First-principles data

Compound  Symmetry  System  Functional  Remark  Computed band gap [eV]  measured
γ-copper pyrovanadate  -  -  DFT-HSE06  -  3.40  Cu2V2O7 (phase not stated): band gap = 2.2 eV (sonication-assisted sol-gel sample)
Zn3TeS2  I212121, #24  (001) plane strained biaxially by +2%  DFT-PBEsol  -  0.84  -
chalcopyrite silver aluminum telluride  -  -  DD-r2SCANH with spin-orbit coupling  -  2.24  band gap = 2.3 eV
W3MoSi2C6  P3m1, #156  -  DFT-HSE06  -  0.00  -
CaMgTe2  R-3m, #166  -  DFT-HSE06  -  2.35  -
Cs3Ge2Br7  I4/mmm, #139  -  r2SCAN+rVV10  -  1.08  -
ordered Ge0.75Si0.25  P3m1, #156  (0001) plane strained biaxially by -2%  evGW0@r2SCAN  -  0.73  -
Cd2FeI6  C2/m, #12  -  DFT-HSE06  -  2.93  -
V4MoAl  P4/mmm, #123  4 GPa  HISS  -  0.00  -
platinum  I4/mmm, #139  (110) face, film thickness 16.6 Å  DFT-HSE06  -  0.00  bulk Pt (Fm-3m): band gap = 0 eV (a metal, no gap)
tungsten digermanide  I4/mmm, #139  uniaxial strain ∥ [100]: +0.75%  DFT-HSE06  -  0.00  -
Ti5TaFe6  Cmmm, #65  -  DFT-r2SCAN  -  0.00  -
C7H2NBr2Cl  P21/m, #11  -  r2SCAN+rVV10  -  3.26  -
InGa5Al2As8  C2  -  DSH  -  1.64  -
Ru2PtNi  Cmmm, #65  (100) plane strained biaxially by +1.6%  DFT-HSE06  -  0.00  -
BaCdAlF7  P21/c  -  DFT-r2SCAN  -  5.96  -
BaAu2SiTe3Se  P1, #1  -  DD-r2SCANH  -  1.68  -
Ba8Pd2Ag  C2/m, #12  -  DFT-r2SCAN  -  0.00  -
CsLaPbF6  P31c, #159  P3-type order, 100% pairs of dissimilar atoms  CAM-B3LYP  -  9.81  -
NaLiTa2S4  P-3m1, #164  (0001) plane strained biaxially by -0.5%  DFT-PBEsol  -  0.60  -
La2RhIr3P4  P-4m2, #115  -  DFT-r2SCAN  -  0.00  -
Mn3WO6  R-3, #148  -  DFT-HSE06  -  2.70  -
Sr2LuFeO6  Fm-3m, #225  +2% biaxial (001) strain at constant perpendicular cell length  DFT-PBEsol  not the ground state  0.19  -
K3AgCo2Br8  P-3m1  -  DFT-HSE06  -  3.46  -